[r2SCAN+rVV10 with HSE06 band edges] face-centered cubic Au (100) on rhombohedral Al2O3 (0001), coincidence cell 4 (remark: this method failed a lab check: a barrier's change between two metals on one substrate): electron barrier = 5.95 eV, hole barrier = 2.25 eV [measured: Au on Al2O3 (amorphous): Schottky barrier for electrons = 4.1 eV (ALD film on (100) Si, not crystallized, internal photoemission)]
[BEEF-vdW] CdHg2ZnTe4 (Amm2): bulk modulus = 32 GPa
[r2SCAN+rVV10 with HSE06 band edges] Zn (0001)–thortveitite-type Y2Si2O7 (110) interface: electron barrier = 2.32 eV
[AM05] Mn3Pt (Pm-3m), +3% (110) biaxial strain: theoretical band gap = 0.0 eV [measured: unstrained Mn3Pt (cubic L1_2, Pm-3m): band gap = 0 eV (metallic, no gap)]
[HSE12] cobalt monoselenide (CoSe) (I4/m): density of states within about 0.2 eV of the Fermi level = 0.626 states/eV per atom
[r2SCAN] Y2MgGe2 (P4/mbm): resistivity rise at 300 K = 0.37 % per K, resistivity at 77 K = 4.7 μΩ cm, resistivity of 8nm wire along best of three axes at 300 K = 39 μΩ cm, current weighted mean free path at 300 K = 11 nm, Drude lifetime at 300 K = 21 fs, electronic thermal conductivity by Wiedemann Franz at 300 K = 22 W/(m K)
[HSE06] ScBi3Ru2O9 (C2/m) (remark: doubtful: it includes the strain energy of another functional's geometry): formation energy = -1.2 eV/atom
[r2SCAN] YWN3 (Pm): volume = 15 Å³/atom
[r2SCAN+rVV10] CaLa3Sb4 (Pm-3m) (remark: metallic, and in good metals electrons carry most of the heat): bulk over shear modulus = 2.53, longitudinal sound speed = 3.75 km/s, transverse sound speed = 1.91 km/s, mean sound speed = 2.14 km/s, Debye temperature = 196 K, minimum lattice thermal conductivity = 0.40 W/(m K)
[r2SCAN+rVV10] Ra4SiI4 (C2/m): energy above hull = 20 meV/atom, cohesive energy = 3.41 eV/atom, density = 5.59 g/cm³, formation energy with spin-orbit coupling = -1.472 eV/atom
[r2SCAN] NpNiAsN (P4/nmm): states at the Fermi level = 0.68 per eV per atom
[r2SCAN] BaAgMgF7 (P2_1/c): magnetic moment = 0.0 μB/atom
[r2SCAN] La4Pt3Sn (Pmm2): shear modulus = 21.6 GPa, Young's modulus = 59.3 GPa, Poisson ratio = 0.37, density = 9.67 g/cm³, hydrostatic bulk modulus = 78.6 GPa, universal anisotropy index = 0.66
[r2SCAN] MgTiRhIn (F-43m): electron density of states mass = 2.7 m_e, effective density of conduction states at 300 K = 1.1e+20 per cm³, distance to the next conduction band = 0.52 eV, hole mass = 1.2 m_e, hole density of states mass = 6.7 m_e, effective density of valence states at 300 K = 4.4e+20 per cm³
[r2SCAN] BaInNbO5(100) (C2/c), outermost layer O, subsurface O and BaInNbO: surface energy = 0.7 J/m2
[r2SCAN+rVV10] tetragonal ZnGeAs2 (100) grown on tetragonal AgAuF4 (100): work of separation = 2.12 J/m², shortest distance across = 1.75 Å, interface dipole = -2.45 eV
[r2SCAN] Ca6AgAu (I4/mmm): bulk modulus = 26 GPa
[PBEsol] Sn4GeSiC2 (Pm), under uniaxial strain of +3% in the [100] direction: volume = 22 Å³/atom
[r2SCAN] Sn3WO6 (C2/c): magnetic moment = 0.0 μB/atom
[r2SCAN+rVV10] K3AuBr2 (I4/mmm): energy above hull = 49 meV/atom, cohesive energy = 2.95 eV/atom, density = 3.73 g/cm³, formation energy with spin-orbit coupling = -1.336 eV/atom
[HSE06] Zn5In2Te8 (C2): magnetic moment = 0.0 μB/atom
[HSE06] AgHg2InTe3Se (Cm): formation energy = -0.4 eV/atom
[r2SCAN] ScHf3 (P6_3/mmc) (remark: metallic, and in good metals electrons carry most of the heat): bulk over shear modulus = 1.57, longitudinal sound speed = 4.07 km/s, transverse sound speed = 2.39 km/s, mean sound speed = 2.65 km/s, Debye temperature = 279 K, minimum lattice thermal conductivity = 0.62 W/(m K)
[r2SCAN] cubic double perovskite Ba2LuBiO6: lowest optical phonon at the zone centre (negative if imaginary) = -85.69 cm⁻¹, mean electronic relative permittivity = 4.566, long-wavelength refractive index (mean over directions) = 2.137, birefringence (extraordinary less ordinary index) = 0.000